Calculated properties

According to DFT-r2SCAN, BiUTe (P4/nmm, #129) has an atomic volume of 31.2 Å3/atom.

According to r2SCAN+rVV10, Ba2Ag2I (R-3m) has an atomic volume of 36.0 Å3/atom.

According to MACE-MPA-0 (machine-learned potential), B2 TaMo ((1,1) superlattice) has an atomic volume of 16.9 Å3/atom.

According to DFT-r2SCAN, ferroelectric sodium nitrite (biaxially strained by +0.5% in the (010) plane) has an atomic volume of 12.9 Å3/atom. In experiments on unstrained NaNO2 (Imm2), the volume is 13.92 Å³/atom (diffraction).